{"compound": "fluorite-type lanthanum dihydride", "experimental value": "volume 15.00 Å³/atom (diffraction)", "method": "r2SCAN+D3", "volume [Å³ per atom]": 14.9}
{"compound": "TaGaBa4O8", "space_group": "#65", "system": "T/K = 300", "method": "r2SCAN", "lattice thermal conductivity within one 100 nm grain (a) [W/(m K)]": 3.6, "lattice thermal conductivity within one 100 nm grain (b) [W/(m K)]": 2.2, "lattice thermal conductivity within one 100 nm grain (c) [W/(m K)]": 3.4}
{"compound": "C8H16N6S2", "space_group": "#15", "method": "r2SCAN+rVV10", "bulk over shear modulus": 1.54, "longitudinal sound speed [km/s]": 3.66, "transverse sound speed [km/s]": 2.16, "mean sound speed [km/s]": 2.39, "Debye temperature [K]": 341, "minimum lattice thermal conductivity [W/(m K)]": 1.0}
{"compound": "GaSeI", "space_group": "#29", "method": "r2SCAN+rVV10", "mean Bader charge (Ga) [e]": 1.05, "mean Bader charge (Se) [e]": -0.70, "mean Bader charge (I) [e]": -0.36}
{"compound": "AlGa2Co3", "space_group": "#123", "system": "(100)-oriented surface, terminated by half a layer of Ga2Al over 3 Co", "method": "r2SCAN", "work function [eV]": 4.39}
{"compound": "Ag5YSe4", "space_group": "#71", "method": "r2SCAN", "electrons per atom (filled shells, Ag 4d)": 9.9, "band centre from the valence band top (filled shells, Ag 4d) [eV]": -4.00, "electrons per atom (filled shells, Y 4d)": 1.8, "electrons per atom (filled shells, Se 4p)": 4.9, "band centre from the valence band top (filled shells, Se 4p) [eV]": -3.27}
{"compound": "HfPbTl2S4", "space_group": "#15", "system": "neutral Hf-on-Pb antisite (Hf_Pb), 32-atom supercell", "method": "r2SCAN+rVV10", "remark": "doubtful: the moment doesn't fit the electron count, so bands are partly filled on this k-mesh", "calculated widest gap near the Fermi level [eV]": 0.945, "calculated gap between filled and empty levels [eV]": 0.000}
{"compound": "IOF3", "space_group": "P212121", "method": "HSE06+D3", "volume [Å³ per atom]": 15.8}